Computed values

compound & symmetry & system & method & remark & result & experiment \\
\hline
hexagonal Hf₅Ge₃ & P6₃/mcm, No. 193 & (101̄0) slab, outermost layer Ge, subsurface Hf & DFT (r2SCAN) & - & workfunction 4.4 eV & - \\
tetragonal Hf₂ON₂ & I4/mmm, No. 139 & electron self-trapping & DFT (r2SCAN) & no self-trapped carrier was found & self-trapping energy 0.00 eV & - \\
Sc2FeRu3 & R-3m & - & DFT (r2SCAN) & - & E_f -0.4 eV/atom & - \\
monoclinic RbVO₂(SeO₄)·3H₂O & P2₁, No. 4 & electrons as charge carriers & HSE06 + spin-orbit coupling & - & largest ratio of power factor to scattering time at 300 K 17 ×10¹⁰ W/(m K² s); largest ratio of power factor to scattering time at 600 K 25 ×10¹⁰ W/(m K² s); largest ratio of power factor to scattering time at 900 K 27 ×10¹⁰ W/(m K² s) & - \\
orthorhombic W₂AgRh & Pmm2, No. 25 & - & PBEsol+DMFT & - & largest long-lived d-shell local moment in the paramagnetic state 0.045 Bohr magnetons; largest equal-time local magnetic moment of any d shell 1.264 Bohr magnetons; effective mass enhancement 1.027 & - \\
orthorhombic Au₄SnSb₃ & Imm2, No. 44 & - & DFT (r2SCAN) & - & mean Bader charge on gold atoms -0.51 e; mean Bader charge on tin atoms 0.74 e; mean Bader charge on antimony atoms 0.44 e & - \\
tetragonal IrInO₄ & I4₁md, No. 109 & - & DFT (PBEsol) & without LO-TO splitting & highest phonon wavenumber at q = 0 (without LO–TO splitting) 740 cm^-1 & - \\
LaVO4 & I41/a & - & DFT (r2SCAN) & - & electron Fröhlich coupling constant 4.40; e⁻ polaron binding energy 266 meV; electron polaron effective mass 8.3 m_e; hole–LO-phonon Fröhlich coupling α_h 5.44; E_bind of the hole polaron 335 meV; effective LO phonon energy ħω_LO 57 meV & - \\
hexagonal SrAuIn & P6̄2m, No. 189 & - & DFT (r2SCAN) & - & ρλ along the worst axis 21.5 ×10⁻¹⁶ Ω m² & - \\
orthorhombic Mg₅Rh₆Zn & Immm, No. 71 & - & DFT (r2SCAN) & metallic, and in good metals electrons carry most of the heat & B/G 2.00; longitudinal sound velocity 5.44 km s⁻¹; shear sound velocity 2.98 km s⁻¹; Debye-averaged speed of sound 3.32 km s⁻¹; T_D 406 K; glass limit of κ_lat 1.1 W/(m K) & - \\
Rh5Sn3 & Cmmm & - & SCAN & - & D(E) averaged from about 0.2 eV below to about 0.2 eV above E_F 0.508 states/eV per atom & - \\
CaSb₂O₆ (101̄1)/BeO (101̄0) junction & - & - & r2SCAN+rVV10 & - & interface separation energy 0.890 J/m^2; minimum distance across the interface d_min 1.62 Å; interface dipole Δ 0.361 eV & - \\
monoclinic FeCr₂S₄ & C2/m, No. 12 & - & DFT (PBEsol) & - & V/N 13 Å^3/atom & FeCr2S4 (Fd-3m): volume 17.85 Å³/atom (diffraction) \\
tetragonal FrBa₂Cr₂F₁₁ & I4/mmm, No. 139 & - & r2SCAN+U & - & E_hull 0.0 meV/atom; volumetric mass density 4.82 g/cm³; DFT+SOC formation energy -3.547 eV/atom & - \\
monoclinic Cu₂Ga₂SeSTe₂ & C2, No. 5 & - & MACE-MPA-0+D3(BJ) (machine-learned potential) & without LO-TO splitting & highest phonon wavenumber at q = 0 (without LO–TO splitting) 295 cm^-1 & - \\
CsRbLa2O4 & P-6m2 & -1.5% biaxial strain in the (0001) plane & r2SCAN+D3(BJ) & - & lowest zone-center optical phonon frequency (negative if imaginary) 37.69 cm^-1; average ε_∞ 3.727; zero-frequency electronic refractive index (directional average) 1.931; birefringence Δn (n_e − n_o) -0.107 & - \\